Q: What does r2SCAN+rVV10 give for RbLi2Sb (rubidium lithium antimonide) (Pmmn, #59)?
A: The number of electrons in occupied 4p states per Rb atom is 6.0, the occupied Rb 4p band centre relative to the VBM is -12.13 eV, the number of electrons in occupied 5s states per Sb atom is 1.7, the occupied Sb 5s band centre relative to the VBM is -8.12 eV, the number of electrons in occupied 5p states per Sb atom is 4.9 and the occupied Sb 5p band centre relative to the VBM is -1.22 eV.

Task: estimate the DFT (r2SCAN) result for Sr4Pt3Ag (Pmm2) (remark: metallic, and in good metals electrons carry most of the heat).
Answer: bulk-to-shear modulus ratio 2.14, longitudinal speed of sound 3.20 km/s, transverse sound velocity 1.72 km/s, average sound speed v_avg 1.92 km/s, Debye temperature θD 189 K and minimum lattice thermal conductivity 0.41 W/mK

Q: What does r2SCAN+rVV10 give for KNaAg2Se2 (potassium sodium silver selenide) (P-3m1, #164)?
A: The main component Vzz of the EFG tensor at K is -0.159 ×10²¹ V/m², the EFG asymmetry parameter η at the K site is 0.00, the absolute value of the nuclear quadrupole coupling constant of potassium is 0.231 MHz, the K NQR frequency ν_NQR (highest line) is 0.116 MHz, the main component Vzz of the EFG tensor at Na is 0.26 ×10²¹ V/m² and the EFG asymmetry parameter η at the Na site is 0.00.

Task: estimate the CAM-B3LYP result for Hf2PtNiGe2 (R3m).
Answer: lowest q = 0 optical phonon frequency ν_opt (minus sign if imaginary) 90.30 cm-1

Q: What does DFT-PBEsol give for GaBP2 (P3m1, #156) ((10-10)-plane biaxial strain: +2.4%, cell clamped out of plane)?
A: The strain energy per atom is 15.47 meV/atom and the mean biaxial stress (tension positive) is 6.516 GPa.

Q: What does DFT-PBEsol give for Zr3Co2In3 intermetallic (P-62m, #189) (remark: without LO-TO splitting)?
A: The maximum zone-center phonon frequency (no LO-TO splitting) is 216 cm-1.

Task: estimate the G0W0+BSE result for SrBaRbO6I (R3, #146).
Answer: binding energy of the first direct exciton 1.377 eV and index of refraction n at a wavelength of 589 nm accounting for electron-hole attraction 1.801

Q: What does r2SCAN+rVV10 give for K2Po5 (C2/m, #12)?
A: The intraband plasma frequency is 1.90 eV, the r.m.s. Fermi speed is 7.78 ×10⁵ m/s, the ρ0 × λ is 117 ×10⁻¹⁶ Ω m², the minimum plasma frequency is 0.73 eV, the ħω_p (max) is 2.97 eV and the ρ × λ (best axis) is 54.4 ×10⁻¹⁶ Ω m².

Task: estimate the QSGW with the vertex result for In2Te3Se2 (C2/m, #12).
Answer: QP energy gap at the vertex-corrected QSGW level 1.74 eV and Eg^dir (QSGW + vertex) 1.96 eV

Q: What does DFT (r2SCAN) give for Hf2AlSn intermetallic (P21/m, #11)?
A: The number of electrons in occupied 5p states per Sn atom is 2.9 and the normalized first moment of the occupied Sn 5p projected density of states about EF is -3.35 eV.

Task: estimate the r2SCAN+U+rVV10 result for Ca5CuO6 (calcium copper oxide) (C2/m, #12).
Answer: theoretical density 3.85 g/cc and E_hull (compound itself excluded from the hull) 79 meV/atom

Q: What does DFT (r2SCAN) give for BaSrPt8B2 (barium strontium platinum boride) (P6/mmm, #191)?
A: The R(450 nm) is 47 %, the R(550 nm) is 56 %, the R(633 nm) is 53 % and the R(650 nm) is 53 %.

Q: What does r2SCAN+rVV10 give for CaInFeF6 (P3m1)?
A: The directional harmonic mean hole mass ⟨1/mh*⟩⁻¹ is 1.862 m_e and the maximum local spin moment is 4.104 μ_B.

Q: What does DFT (r2SCAN) give for Sr3Mg2Al7 (R-3m)?
A: The spectral width of the indefinite-permittivity range is 0.00 eV and the absorptive part ε2 of the interband dielectric function averaged from 800 to 2500 nm is 43.

Q: What does DFT (r2SCAN) give for ZnInCrS4 (Imma)?
A: The main component Vzz of the EFG tensor at Zn is 0.25 ×10²¹ V/m², the EFG asymmetry parameter η at the Zn site is 0.95, the absolute value of the nuclear quadrupole coupling constant of zinc is 0.724 MHz, the Zn NQR frequency ν_NQR (highest line) is 0.193 MHz, the main component Vzz of the EFG tensor at In is 3.08 ×10²¹ V/m² and the EFG asymmetry parameter η at the In site is 0.02.

Experiment gives BaCoF4 (Cmc21) an ordered moment of 3.4 μB (for Co, 4.7 K).
Q: What does PBE+U give for BaCoF4 (barium cobalt fluoride) (Cmc21, #36)?
A: The spin moment at the Co site is 2.59 μ_B.

Q: What does DFT (r2SCAN) give for ScMg2Pd3 intermetallic (Cmmm, #65)?
A: The DOS(EF) is 0.43 per eV per atom.

Q: What does r2SCAN+U give for orthorhombic chromium vanadate (Cmcm, #63)?
A: The electron density-of-states effective mass is 2.8 m_e, the NC (300 K) is 1.1e+20 cm⁻³, the CB1–CB2 separation within the CBM spin channel is 0.15 eV, the hole mass is 3.7 m_e, the DOS effective mass m*_DOS (holes) is 6.6 m_e and the hole effective density of states (Nv) at 300 K is 4.2e+20 cm⁻³.

Q: What does DFT (r2SCAN) give for LaMoGa intermetallic (Pnma, #62)?
A: The theoretical density is 7.64 g/cc, the E_hull (compound itself excluded from the hull) is 332 meV/atom, the atomisation energy per atom is 4.26 eV/atom and the Fermi-level density of states is 0.62 per eV per atom.

Task: estimate the r2SCAN+rVV10 result for Cs2TaNiSe4 (C2/c).
Answer: main component Vzz of the EFG tensor at Cs 2.57 ×10²¹ V/m², EFG asymmetry parameter η at the Cs site 0.87, absolute value of the nuclear quadrupole coupling constant of cesium 0.213 MHz, Cs NQR frequency ν_NQR (highest line) 0.042 MHz, main component Vzz of the EFG tensor at Ni -19.1 ×10²¹ V/m² and EFG asymmetry parameter η at the Ni site 0.17

Q: What does DFT (r2SCAN) give for the (103) facet of Lu2IrIn intermetallic (P4/mmm, #123)?
A: The surface formation energy is 1.19 J/m2.

Task: estimate the DFT (r2SCAN) result for a neutral Co vacancy in Co21Sn2B6 (Fm-3m) (site 32f at 0.39 0.39 0.39, Co-rich).
Answer: unrelaxed formation energy E_f 1.48 eV and change in net magnetic moment -1.1 μ_B

As measured, Zn3As2 (Pn-3m) has a volume of 19.61 Å³/atom (diffraction).
Q: What does r2SCANh give for Zn3As2 (Cmcm)?
A: The V/N is 20.0 A^3/atom.

Task: estimate the r2SCAN+rVV10 result for a HfH2 (112)/rhombohedral Al2O3 (0001) junction.
Answer: minimum interfacial distance 1.87 Å and dipole potential step across the interface 0.58 eV